Q: What does DFT (r2SCAN) give for Ir₂RhV (Cmcm)?
A: The reflectance (450 nm) is 71 %, the reflectance (550 nm) is 69 %, the reflectance (633 nm) is 67 % and the reflectance (650 nm) is 67 %.

Task: estimate the DFT (r2SCAN) result for MgZn5SSe5 (Cm).
Answer: volume 22.0 Å³ per atom

Task: estimate the r2SCAN+rVV10 result for Al(OH)₂I·2H₂O (C2/c).
Answer: elastic constant (C44) 14.0 GPa, elastic constant (C55) 17.3 GPa, elastic constant (C66) 5.6 GPa, elastic constant (C15) -1.8 GPa, elastic constant (C25) 4.4 GPa and elastic constant (C35) -12.2 GPa

Q: What does r2SCAN with spin–orbit coupling give for AsSe₂ (C2/m) (remark: The undoped crystal's own electrons and holes change the coefficient by 10 μV/K or more up to 10¹⁹ per cm³ at 900 K, and the second set's often at heavier doping and lower temperature too. Those values hang on the gap, and on giving electrons and holes the same relaxation time. r2SCAN usually makes a gap too narrow. HSE06 gives these bands a gap of 1.06 eV)?
A: The undoped Seebeck coefficient (600 K) is 29 μV/K and the undoped Seebeck coefficient (900 K) is 19 μV/K.

Task: estimate the DFT (r2SCAN) result for CeCs₂Li₂O₄ (C2/m).
Answer: nearest neighbours (Li–O) 2.00 Å, nearest neighbours (Ce–O) 2.24 Å and nearest neighbours (Cs–O) 3.06 Å

Q: What does G₀W₀@r2SCAN, plus r2SCAN's shift by spin-orbit coupling give for AsS₂Tl (P2₁/c) (on the r2SCAN+rVV10 structure)?
A: The calculated least direct gap is 2.62 eV.
Experiment gives it a band gap of 2.25 eV (lorandite, single crystal, polarized optical spectroscopy).

Q: What does r2SCAN+D3(BJ) give for CaF₆Rb₂Zn (Fm3̄m) (remark: doubtful)?
A: The hole mass (harmonic mean over directions) is 2.120 m_e.

Q: What does DFT (r2SCAN) give for B₂Ir₅Sc₂V (P4/mbm)?
A: The wavelength (dip in reflectance) is 430 nm and the reflectance (dip in reflectance) is 50 %.

Q: What does DFT (r2SCAN) give for CuEuNdS₃ (Pnma)?
A: The electron density of states mass is 1.9 m_e, the effective density of conduction states at 300 K is 6.5e+19 per cm³, the distance to the next conduction band of its spin is 0.07 eV, the hole density of states mass is 34 m_e, the effective density of valence states at 300 K is 4.9e+21 per cm³ and the distance to the next valence band of its spin is 0.00 eV.

Q: What does hybrid DFT (HSE06) give for a (011̄2) slab of calcium zirconate (R3̄) (top layer O, then O and Ca, from the bulk band edges)?
A: The surface electron affinity is 0.03 eV.

Q: What does r2SCAN shifted to the HSE06 gap give for H₇K₃Ru (Fmm2)?
A: The refractive index at long wavelengths is 1.78, the electronic permittivity is 3.15, the refractive index at 589 nm is 1.81, the birefringence at long wavelengths is 0.015, the birefringence at 589 nm is 0.023 and the Abbe number is 30.

Q: What does an independent-particle absorption spectrum (r2SCAN, shifted to HSE06's gap) give for potassium lutetium double phosphate (P3̄) (gap: HSE06, wavelength: 589, thickness: 500)?
A: The calculated height of the onset of absorption above the band gap is 0.98 eV, the refractive index at 589 nm is 1.62 and the birefringence at 589 nm is 0.008.

Q: What does DFT (r2SCAN) give for S₅Sm₂Th (Pnma) (remark: 4f levels left out)?
A: The energy above hull is 9 meV/atom and the density is 6.23 g/cm³.

Q: What does DFT (r2SCAN) give for an a-Y₀.₉La₀.₁O₀.₉₁N₀.₃₉ gate dielectric on MoS₂ monolayer (remark: a learned potential made the glass; this method failed its lab check)?
A: The insulator density is 5.020 g/cm³ and the insulator's optical permittivity is 4.657.

Task: estimate the DFT (r2SCAN) result for Au₃Zn₄ (Immm).
Answer: states at the Fermi level per eV per atom of its element (Au 5d) 0.062 and states at the Fermi level per eV per atom of its element (Zn 3d) 0.005

Task: estimate the hybrid DFT (HSE06) result for S₄Y₂Zn (Pnma).
Answer: calculated least direct gap 3.38 eV and calculated band gap with spin-orbit coupling 3.36 eV

Q: What does r2SCAN+rVV10 give for C₄H₁₄N₂O₁₁S₂U (C2/c)?
A: The energy above hull is 96 meV/atom, the cohesive energy is 4.48 eV/atom, the density is 3.02 g/cm³ and the formation energy with spin-orbit coupling is -1.055 eV/atom.

Task: estimate the r2SCAN+U result for BiCe₃O₄ (P4/mmm).
Answer: net spin moment (with spin-orbit coupling) 2.06 μB per formula unit

Task: estimate the r2SCAN+U result for AlCrF₅ (Immm).
Answer: Curie temperature 2.6 K, mean field temperature 5.1 K, Curie Weiss temperature 5.1 K, magnon bandwidth 1.2 meV, spin wave stiffness 0.99 meV Å² and exchange stiffness 0.02 pJ/m
In experiments on AlCrF5 (phase not stated), the Curie-Weiss temperature is -3 K (magnetic susceptibility).

Task: estimate the r2SCAN+rVV10 result for magnesium telluride (P4₂/mnm) (at 300 K).
Answer: frequency below which heat is carried (50%) 37 cm-1 and frequency below which heat is carried (90%) 80 cm-1

Task: estimate the PET-OMat-S+D3(BJ) (machine-learned potential) result for scandium niobate (C2/m).
Answer: lowest optical phonon at the zone centre (negative if imaginary) 84.18 cm⁻¹, mean lattice thermal conductivity at 300 K 7.695 W/(m K) and mean lattice thermal conductivity at 300 K with a single isotope of each element 7.699 W/(m K)

Q: What does DFT (r2SCAN) give for Heusler Ag₂LiSn?
A: The volume is 18.1 Å³ per atom.
In experiments on it, the volume is 17.90 Å³/atom (293 K, diffraction).

Task: estimate the r2SCAN+rVV10 with HSE06 band edges result for the orthorhombic Ag₃AsS₄(110)/tetragonal HfO₂(101) interface.
Answer: valence offset (film less substrate) 2.07 eV and conduction offset (film less substrate) -2.65 eV

Q: What does hybrid DFT (HSE06) give for In-site vanadium in O₆₀In₄₀ glass (mean over sites) (remark: this method failed its lab check; a learned potential made the glass; often metastable)?
A: The transition level above valence band (+1/0) is 2.71 eV and the transition level below conduction band (+1/0) is -0.59 eV.

Q: What does DFT (r2SCAN) give for B₂O₃–ZrO₂–Y₂O₃ glass (40.8 mol% B₂O₃, 40 mol% ZrO₂, 19.2 mol% Y₂O₃) (remark: a learned potential made the glass)?
A: The static dielectric constant is 12.375.

Task: estimate the r2SCAN+rVV10 result for In₃S₂Sb (Pmn2₁).
Answer: colour CIELAB (L*) 72, colour CIELAB (a*) -1, colour CIELAB (b*) 1 and colour CIELAB (C*) 1

Task: estimate the r2SCAN+rVV10 with HSE06 band edges result for a cubic MgAg(110) contact to orthorhombic YScO₃(001) (remark: this method failed a lab check: a barrier's change between two metals on one substrate).
Answer: electron barrier 2.50 eV and hole barrier 3.81 eV

Task: estimate the DFT (r2SCAN) result for GeSiZr₂ (P2₁/m).
Answer: interband ε2 (0.5 eV) 67, interband ε2 (0.75 eV) 51, interband ε2 (1 eV) 36, interband ε2 (1.25 eV) 30, interband ε2 (1.5 eV) 27 and interband ε2 (2 eV) 18

Task: estimate the r2SCAN+U result for rhombohedral lanthanum chromite.
Answer: energy above hull 0.0 meV/atom and density 6.75 g/cm³
In the lab, LaCrO3 (perovskite, Pnma) shows a density of 6.773 g/cm³ (from unit-cell volume).

Q: What does hybrid DFT (HSE06) give for MgInBi (F-43m)?
A: The calculated least direct gap is 0.07 eV and the calculated band gap with spin-orbit coupling is 0.00 eV.

Task: estimate the DFT-LDA result for Al₃In₃S₂Te₄ (Cm) (on the lattice of In3Ga3S2Te4).
Answer: calculated band gap 1.08 eV

Q: What does r2SCAN+rVV10 give for Rh3SBr7 (P3m1)?
A: The distance to the next valence band is 0.09 eV.